{"formula": "TaRu(101) on InSb(100)", "xc": "r2SCAN+rVV10", "remark": "this method failed a lab check: work of separation", "interfacial work of separation [J/m2]": 2.20}
{"formula": "FePdB2", "sg": "Imma", "case": "on the lattice of FeNiB2", "xc": "r2SCAN+rVV10", "DOS within ~0.2 eV of EF [states/eV per atom]": 0.300, "spin polarization around the Fermi energy [%]": -40.79, "largest on-site spin moment [μ_B]": 1.072}
{"formula": "Ni8Zn", "sg": "#139", "case": "under uniaxial strain of +1% in the [110] direction", "xc": "PBEsol+DMFT", "largest long-lived d-shell local moment in the paramagnetic state [μ_B]": 0.275, "max. d-shell μ_inst [μ_B]": 1.023, "mass enhancement m*/m": 2.144}
{"formula": "CaMg2VO4", "sg": "#65", "xc": "GGA-PBEsol", "remark": "not the ground state", "DOS within ~0.4 eV of EF [states/eV per atom]": 0.167, "spin polarization around the Fermi energy [%]": 56.39, "GH [GPa]": 97.48, "E_VRH [GPa]": 239.1, "highest zone-center phonon frequency of the computed cell [cm^-1]": 540.1, "largest on-site spin moment [μ_B]": 2.131}
{"formula": "C4H4MnN8O2", "sg": "#14", "xc": "r2SCAN+rVV10", "AFM–PM transition temperature TN [K]": 170, "mean-field ordering temperature [K]": 241, "Curie–Weiss θ [K]": -260, "magnon bandwidth [meV]": 25, "maximum magnon velocity [km s⁻¹]": 19, "lowest magnon velocity [km s⁻¹]": 6.7}
{"formula": "Li2Nb4O11", "sg": "#12", "xc": "r2SCAN+rVV10 shifted to the HSE06 gap", "zero-frequency electronic refractive index": 2.02, "electronic dielectric constant": 4.09, "index of refraction n for 589 nm light": 2.07, "Δn(λ → ∞)": 0.114, "birefringence Δn at 589 nm": 0.124, "Vd": 29}
{"formula": "TlBi2O4Cl", "sg": "#123", "xc": "r²SCAN", "Tl-site Vzz [×10²¹ V/m²]": -4.42, "Tl quadrupolar asymmetry parameter ηQ": 0.00, "Bi-site Vzz [×10²¹ V/m²]": -25.3, "Bi quadrupolar asymmetry parameter ηQ": 0.00, "size of the Bi NMR quadrupolar coupling CQ [MHz]": 258, "position of the highest-frequency peak in the bismuth NQR spectrum [MHz]": 43.0}
{"formula": "LaAuSe2", "sg": "Pnnm", "xc": "SevenNet-l3i5 (machine-learned potential)", "enthalpy of formation [eV/atom]": -1.3}
{"formula": "DySb", "sg": "#225", "case": "free carriers (electrons)", "xc": "HSE", "Seebeck coefficient at 600 K and a carrier concentration of 1e+18 cm⁻³ [μV/K]": -9, "Seebeck coefficient at 600 K and a carrier concentration of 1e+19 cm⁻³ [μV/K]": -9, "Seebeck coefficient at 600 K and a carrier concentration of 1e+20 cm⁻³ [μV/K]": -10, "Seebeck coefficient at 600 K and a carrier concentration of 1e+21 cm⁻³ [μV/K]": -16}
{"formula": "BaAlNbO5", "sg": "C2/c", "case": "K on Ba's site", "xc": "HSE", "remark": "further charges may be stable", "(+/0) defect level above the top of the valence band [eV]": 0.56, "(+/0) defect level below the bottom of the conduction band [eV]": 3.92, "(0/-) defect level above the top of the valence band [eV]": 0.79, "(0/-) defect level below the bottom of the conduction band [eV]": 3.69}
{"formula": "GdRh3Si2", "sg": "#191", "xc": "r²SCAN", "Gd atomic magnetic moment μ(Gd) [μ_B]": 7.08, "Rh atomic magnetic moment μ(Rh) [μ_B]": -0.04}
{"formula": "spinel HgCr2S4", "xc": "r2SCAN+rVV10", "total magnetic moment per atom [μB per atom]": 0.9, "measured": "saturation moment per atom = 0.8571 μB (2 K, SQUID magnetometry)"}
{"formula": "Y4SbPSe2", "sg": "#10", "xc": "r2SCAN+rVV10", "density of states at the Fermi level [per eV per atom]": 0.37}
{"formula": "CdSnSbP", "sg": "Cc", "case": "at 600 K", "xc": "r2SCAN+rVV10", "force from third-order IFCs as % of that from second-order IFCs at classical thermal displacements": 26, "percent of heat-carrying phonon scattering due to four-phonon processes": 24, "percent of lattice heat conduction due to interband phonon tunneling": 3}
{"formula": "LaAlO3", "sg": "#15", "xc": "PBEsol+D3", "mean atomic volume [Å³ per atom]": 14, "measured": "LaAlO3 (Pm-3m): volume = 11.11 Å³/atom (diffraction)"}
{"formula": "Ba3LaAg4", "sg": "#123", "xc": "r²SCAN", "orbital-resolved DOS at EF for Ba 5d (eV⁻¹ per Ba atom)": 1.27, "orbital-resolved DOS at EF for La 5d (eV⁻¹ per La atom)": 1.26, "orbital-resolved DOS at EF for La 4f (eV⁻¹ per La atom)": 0.15, "orbital-resolved DOS at EF for Ag 4d (eV⁻¹ per Ag atom)": 0.050}